First-principles data

We ran r2SCAN meta-GGA on Y2Zn2Ga3 (space group Cmcm, orthorhombic) and found that its formation energy per atom is -0.6 eV/atom.
When Hf_i in Hf2N2S (space group P-3m1, trigonal) (in the growth that favours it most) is calculated with r2SCAN with HSE06 band edges (remark: further charges may be stable), the formation energy ΔEf with the Fermi level at the center of the bandgap is 5.28 eV.
We ran r2SCAN+rVV10 on amorphous Ge25Sb14Te6Se55 (remark: a learned potential made the glass) and found that its mass per unit volume is 4.77 g/cm3.
We ran HSE06 hybrid DFT on the (110) surface plane of Tl2GeF6 (space group Fm-3m, cubic) (12.0 Å film) and found that its valence band maximum below the vacuum level is 8.6 eV.
When Pd4NiAlP (space group P4/mmm, tetragonal) is calculated with r2SCAN meta-GGA, the mean density of states in a window of roughly ±0.4 eV centred on EF is 0.245 states/eV per atom.
We ran r2SCAN+U on Li4NiSbO6 (space group C2) and found that its minimum nickel–oxygen bond distance d_min is 1.88 Å, its minimum antimony–oxygen bond distance d_min is 1.97 Å and its minimum lithium–oxygen bond distance d_min is 2.02 Å.
We ran r2SCAN with HSE06 band edges on the crystalline AlRu/a-HfO2 interface, interfacial oxygen 4.5 nm⁻² (remark: a learned potential made the glass; doubtful) and found that its hole barrier height is 3.60 eV.
We ran r2SCAN+rVV10 on BaEu2I6 (space group P-31m, trigonal) and found that its ΔE to next VB (same spin) is 0.00 eV and its separation of the valence-band edges of the two spin channels is 2.69 eV.
We ran r2SCAN meta-GGA on the (10-10) surface plane of magnetoplumbite-type CaAl12O19 (top layer Ca (out of CaAl6O2), then O, a half layer of O, Al6O2 (out of CaAl6O2) and 2 O, from the bulk band edges) and found that its valence band maximum below the vacuum level is 6.7 eV.
When a vertical HfS2/PtO2 heterostructure of monolayers is calculated with r2SCAN+rVV10 with HSE06 band edges, the conduction band lineup (HfS2 measured from PtO2) is -0.107 eV.
When AgCrZrS4 (space group Imma, orthorhombic) is calculated with r2SCAN meta-GGA, the minimum chromium–sulfur bond distance d_min is 2.44 Å, the minimum silver–sulfur bond distance d_min is 2.47 Å and the minimum zirconium–sulfur bond distance d_min is 2.57 Å.
We ran HSE06+SOC on conduction electrons in SrWN3 (space group P1, triclinic) and found that its peak relaxation-time-normalized power factor at 300 K is 12 ×10¹⁰ W/(m K² s), its peak relaxation-time-normalized power factor at 600 K is 26 ×10¹⁰ W/(m K² s) and its peak relaxation-time-normalized power factor at 900 K is 36 ×10¹⁰ W/(m K² s).
When Ta2Nb2CN (space group P3m1, trigonal) (+2% biaxial strain in the (11-20) plane, other dimensions held) is calculated with HSE12s+SOC, the calculated electronic band gap is 0.0 eV.
When N on O's site in LaY3O6 (space group C2) (site 4c at 0.16 0.41 0.02) is calculated with r2SCAN with HSE06 band edges (remark: further charges may be stable), the ε(2+/0) − Ev is 1.66 eV, the Ec − ε(2+/0) is 3.54 eV, the ε(0/-) − Ev is 2.30 eV and the Ec − ε(0/-) is 2.89 eV.
We ran GGA-PBEsol on Hf2CrZn (space group P4/mmm) and found that its mean density of states in a window of roughly ±0.4 eV centred on EF is 1.054 states/eV per atom.
We ran r2SCAN meta-GGA on Y2NiAuAl6 (space group P4mm, tetragonal) and found that its unscreened Drude plasma energy is 4.65 eV, its lowest principal unscreened plasma frequency is 4.15 eV, its lowest volume plasmon energy Ep is 14.45 eV, its Q_LSP (−ε′/ε″) at 633 nm is 0.07, its solar absorptance αs (opaque) is 40 % and its luminous transmittance T_lum for a 10 nm thin film is 20 %.
We ran r2SCAN meta-GGA on LaYPdAu (space group Amm2, orthorhombic) and found that its ε″ (interband, 0.5 eV) is 69, its ε″ (interband, 0.75 eV) is 49, its ε″ (interband, 1 eV) is 30, its ε″ (interband, 1.25 eV) is 21, its ε″ (interband, 1.5 eV) is 13 and its ε″ (interband, 2 eV) is 12.
We ran r2SCAN meta-GGA on the (10-1) surface plane of Li2C2O4 (space group P2_1/c, monoclinic) and found that its valence band maximum below the vacuum level is 6.8 eV.
When Cs3Hg3P2 (space group R-3m, rhombohedral) is calculated with HSE06 hybrid DFT (remark: doubtful: it includes the strain energy of another functional's geometry), the formation energy per atom is 0.0 eV/atom.
When Pb4I3Br5 (space group P3m1) is calculated with r2SCAN+rVV10, the distance to the convex hull is 28 meV/atom, the atomization energy per atom is 2.92 eV/atom, the theoretical density is 5.90 g/cm3 and the formation energy per atom including spin-orbit coupling is -0.816 eV/atom.
When Ti3In (space group I4/mmm, tetragonal) (+2% uniaxial strain along [001]) is calculated with HSE06 hybrid DFT, the mean density of states in a window of roughly ±0.2 eV centred on EF is 0.536 states/eV per atom, the average Fermi velocity is 4.066 10⁵ m/s, the strain-induced change in total energy is 3.891 meV/atom and the uniaxial stress σ (positive in tension) is 3.640 GPa.
We ran r2SCAN+rVV10 on La4BiTe2S (space group P2/m, monoclinic) and found that its real part ε1 of the complex permittivity for 633 nm light is 4.6 and its ε2 at 633 nm is 4.4.
We ran HSE06 hybrid DFT on Be4Zn4S5Se3 (space group R3m, rhombohedral) and found that its calculated electronic band gap is 3.3 eV.
We ran r2SCAN meta-GGA on Tl2Mn2VSe4 (space group C2/m, monoclinic) and found that its magnitude of the Mn spin magnetic moment with spin-orbit coupling is 4.01 Bohr magnetons and its magnitude of the V spin magnetic moment with spin-orbit coupling is 2.44 Bohr magnetons.
We ran r2SCAN+rVV10 on amorphous Si0.86Sr0.14O0.398N0.975 (remark: a learned potential made the glass) and found that its density (d) is 3.139 g/cm3, its elastic modulus is 157.097 GPa, its mean cation coordination number is 4.360, its average bond length d_avg is 1.918 Å and its formation energy is -1.633 eV/atom.
We ran r2SCAN+rVV10 shifted to the HSE06 gap on C6H7ClO3 (space group Pnma, orthorhombic) and found that its index of refraction along a at a wavelength of 589 nm is 1.87, its RI at 589 nm (along b) is 1.51 and its refractive index for 589 nm light polarised parallel to the c-axis is 1.94.
When zircon-type GdVO4 is calculated with r2SCAN meta-GGA, the mean atomic volume is 14 Å3/atom. As measured, GdVO4 (I41/amd) has a volume of 13.63 Å³/atom (diffraction).
When NiAlP (space group F-43m) is calculated with r2SCAN meta-GGA, the Ni 3d projected DOS at the Fermi level (states/eV per Ni atom) is 0.21, the Al 3p projected DOS at the Fermi level (states/eV per Al atom) is 0.015 and the P 3p projected DOS at the Fermi level (states/eV per P atom) is 0.070.
When Sc3SbTe2 (space group C2/c, monoclinic) is calculated with r2SCAN meta-GGA, the formation energy per atom is -1.3 eV/atom.
When Ag substituting for Hg in Na2HgSnSe4 (space group I-4) (1 in 4) is calculated with TM, the total spin magnetic moment of the cell is 1 Bohr magnetons and the largest single-site spin moment (m_max) is 0.192 Bohr magnetons.
We ran r2SCAN+rVV10 on the (111) surface plane of Sc6Al2O (space group Fm-3m, cubic) and found that its vacuum work function is 3.9 eV.
When Zn_Al in Pt5AlSi (space group P4/mmm, tetragonal) (1 in 4) is calculated with HSE06 hybrid DFT, the mean density of states in a window of roughly ±0.4 eV centred on EF is 0.357 states/eV per atom.